First-principles data

According to r²SCAN, K2CdGeO4 [No. 82] has a calculated bandgap energy of 2.94 eV.
At the r²SCAN level, Au6GaGe2 [No. 12] shows a Ge NQCC (absolute value) of 5.65 MHz and a highest Ge NQR frequency of 0.938 MHz.
According to r²SCAN+rVV10, AgGaS2(103) (I-42d) on top of AgInS2(103) (I-42d) (remark: not checked against measurements) has a ΔEv (AgGaS2 relative to AgInS2) of -0.08 eV and a ΔEc (AgGaS2 relative to AgInS2) of 0.71 eV.
According to r²SCAN+rVV10, a ZnF2(100) (P42/mnm)/CaO(100) (Fm-3m) stack has a work of interfacial separation of 0.363 J m⁻², a shortest interatomic distance across the interface of 2.47 Å and an interfacial dipole of 0.786 eV.
At the r²SCAN+rVV10 level, LiTcO4·3H2O [No. 186] shows an electric field gradient Vzz at Li of 0.034 ×10²¹ V/m², a lithium electric field gradient (EFG) asymmetry parameter of 0.00, a Li NQCC (absolute value) of 0.033 MHz, a highest Li NQR frequency of 0.016 MHz, an electric field gradient Vzz at Tc of 0.69 ×10²¹ V/m² and a technetium electric field gradient (EFG) asymmetry parameter of 0.00.
According to r²SCAN, Sr2Au3Al [Pmm2] has a DOS at EF of 0.58 per eV per atom.
At the r²SCAN+rVV10 level, MnF5 [P21] shows an energy above hull (E_hull) of 11 meV atom⁻¹, a cohesive energy of 3.50 eV atom⁻¹ and a mass density of 3.37 g cm⁻³.
According to r²SCAN, NbBe12 [No. 139] has a first-neighbor distance r(Be–Be) of 2.09 Å and a dNN(Nb–Be) of 2.58 Å.
According to r²SCAN, NaAg(CN)2 [No. 15] has a phonon free energy at 50 K of 79 meV atom⁻¹, a phonon free energy at 100 K of 74 meV atom⁻¹, a phonon free energy at 200 K of 57 meV atom⁻¹, a phonon free energy at 298 K of 30 meV atom⁻¹, a phonon free energy at 600 K of -88 meV atom⁻¹ and a phonon free energy at 1000 K of -297 meV atom⁻¹.
At the r²SCAN level, ZrCu3Ga [No. 11] shows a Ga NQCC (absolute value) of 18.1 MHz and a highest Ga NQR frequency of 10.1 MHz.
At the the study of a defect in HSE06 (with r²SCAN's lattice and size correction) level, interstitial H in Cu2ZnSiSe4 [I-4] shows a HSE06 donor charge transition level below the conduction band minimum of 1.12 eV, a HSE06 defect acceptor level above the VBM of 0.95 eV, a HSE06 trap depth of the deepest defect level, relative to the nearest band edge of 0.95 eV and a HSE06 formation energy of H_i⁺ at the VBM (H2 gas reference) of 1.14 eV.
According to r²SCAN, BiGaO3 [No. 54] (-0.75% (010) biaxial strain) has a softest optical mode frequency at q = 0 (negative if unstable) of 22.26 cm^-1, an ε∞ (isotropic average) of 4.796 and a zero-frequency electronic refractive index (directional average) of 2.190.
According to r²SCAN+U, La2ZnMnO6 [No. 12] has an elastic stiffness constant C44 of 50.7 GPa, an elastic stiffness constant C55 of 79.0 GPa, an elastic stiffness constant C66 of 25.9 GPa, an elastic stiffness constant C15 of -19.0 GPa, an elastic stiffness constant C25 of -3.0 GPa and an elastic stiffness constant C35 of -12.9 GPa.
At the optB88-vdW level, MgZrO3 [No. 161] (remark: doubtful) shows an average electron effective mass of 1.70 m0.
At the HSE level, V6O5F19 [No. 8] shows a calculated smallest valence-to-conduction band separation at the same k-point of 3.58 eV.
At the r²SCAN+U level, Ca5MnO6 [C2/m] shows an elastic stiffness constant C11 of 228 GPa, an elastic stiffness constant C12 of 70.9 GPa, an elastic stiffness constant C13 of 69.5 GPa, an elastic stiffness constant C22 of 226 GPa, an elastic stiffness constant C23 of 69.7 GPa and an elastic stiffness constant C33 of 228 GPa.
At the r²SCAN+U level, Gd3UO7 [No. 2] shows an enthalpy of formation of -3.79 eV atom⁻¹.
According to r²SCAN, tetragonal spinel Zn2TiO4 has a bulk modulus B0 of 179 GPa. As measured, Zn2TiO4 (alloy, Fd-3m) has a bulk modulus of 162 GPa (synchrotron XRD in a diamond-anvil cell).
According to r²SCAN+U, Ca2CoNpO6 [No. 14] has a Co 3d electron count per atom (filled states) of 7.1, an occupied Co 3d band center relative to the valence band maximum of -2.52 eV, a Np 6d electron count per atom (filled states) of 1.7, an occupied Np 6d band center relative to the valence band maximum of -3.78 eV, a Np 5f electron count per atom (filled states) of 3.6 and an occupied Np 5f band center relative to the valence band maximum of -1.78 eV.
At the GGA-PBEsol level, Sc2CH2 [No. 164] (+1% biaxial strain in (0001), no Poisson relaxation) shows a softest optical mode frequency at q = 0 (negative if unstable) of 215.2 cm^-1.
At the r²SCAN+U level, BaCaFe4O7 [No. 9] shows a 1D u_rms(Ba) at 0 K of 0.044 Å, a 1D u_rms(Ca) at 0 K of 0.048 Å, a 1D u_rms(Fe) at 0 K of 0.045 Å and a 1D u_rms(O) at 0 K of 0.063 Å.
At the r²SCAN+rVV10 level, I4/mmm Ba4Sb2O(001) on R-3m Bi2Te3(0001) shows a work of interfacial separation of 0.44 J m⁻² and a shortest interatomic distance across the interface of 3.50 Å.
At the LDA level, Sn3C5 [No. 215] shows a calculated bandgap energy of 0.00 eV.
At the r²SCAN shifted to the HSE06 gap level, Cs2KZn2F7 [No. 139] shows a static index of refraction (electronic only) of 1.53, a high-frequency relative permittivity of 2.34, an index of refraction n for 589 nm light of 1.54, a birefringence in the long-wavelength limit of 0.001, a birefringence Δn at 589 nm of 0.001 and an Abbe number (νd) of 84.